1. C24H18N6 (space group P-1): r2SCAN+D3(BJ) cell volume per atom 9.7 Å³ per atom [measured: volume = 10.20 Å³/atom (298 K, diffraction)]
2. orthorhombic copper indium ditelluride (space group Pmn2_1), -1.5% isotropic strain within the (001) plane: DFT (PBEsol) cell volume per atom 29.3 Å³ per atom [measured: unstrained CuInTe2 (I-42d): volume = 29.33 Å³/atom (diffraction)]
3. rhombohedral La7PBr12 (space group R-3): r2SCAN+rVV10 B_0 21 GPa
4. monoclinic Sr5CaO6(131) (space group C2/m), top layer Sr5CaO6, then Sr5CaO6: r2SCAN meta-GGA position of filled surface states above the valence band edge 0.24 eV, lowest empty surface level below the bottom of the conduction band 0.57 eV, tensile surface stress τ averaged over in-plane directions 1.7 N/m
5. tetragonal Ca2TaSi6N11(100) (space group P4bm): r2SCAN meta-GGA surface energy γ 1.93 J/m^2
6. rhombohedral Bi3SbTe6 (space group R-3m), calculated at 300 K: r2SCAN+rVV10 median group velocity of heat-carrying phonons along the direction of highest thermal conductivity 1.1 km/s, median phonon lifetime (heat-carrying modes, κ_max direction) 21 ps
7. monoclinic YMg5Sn6 (space group C2/m): r2SCAN meta-GGA interband ε_2 at 0.5 eV 104, interband ε_2 at 0.75 eV 49, interband ε_2 at 1 eV 34, interband ε_2 at 1.25 eV 27, interband ε_2 at 1.5 eV 25, interband ε_2 at 2 eV 22
8. K2ZrBr2Cl4 (space group C2/m): r2SCAN+rVV10 hole effective mass at 6 degrees from the direction perpendicular to the bc plane 2.4 m_0, m_h* (6° from c) 5.4 m_0, hole effective mass along the b axis 5.9 m_0
9. tetragonal FeNi9Si2 (space group P4/mmm): r2SCAN meta-GGA unscreened Drude plasma frequency ħω_p 2.74 eV, smallest eigenvalue of the unscreened plasma frequency tensor 2.33 eV, lowest plasmon energy ħω_pl 19.23 eV, −ε_1/ε_2 at 633 nm 0.45, solar energy absorption of an opaque layer 32 %, luminous transmittance of a 10 nm thick film 17 %
10. monoclinic LiZnGaGeP2S2 (space group P2): r2SCAN meta-GGA lattice thermal conductivity along the a axis at 300 K from the Boltzmann transport equation with r2SCAN 22.80 W/(m·K), lattice thermal conductivity along the b axis at 300 K (BTE, r2SCAN) 6.16 W/(m·K), r2SCAN BTE lattice thermal conductivity along c at 300 K 22.21 W/(m·K), Λ at κ_cum/κ_L = 0.5 (r2SCAN phonon BTE, 300 K) 181.7 nm, Tr(κ_L)/3 of the isotopically pure material at 300 K (BTE, r2SCAN functional) 18.05 W/(m·K), relative weight of four-phonon processes in the scattering of heat-conducting phonons at 300 K (r2SCAN Boltzmann transport) 9.0 %
11. tetragonal WFe6Ir (space group P4/mmm): WC (remark: doubtful: it includes the strain energy of another functional's geometry) enthalpy of formation 0.03 eV atom⁻¹
12. orthorhombic CuTaS3 (space group Pnma): HSE06+D3 cell volume per atom 18.7 Å³ per atom [measured: volume = 19.80 Å³/atom (diffraction)]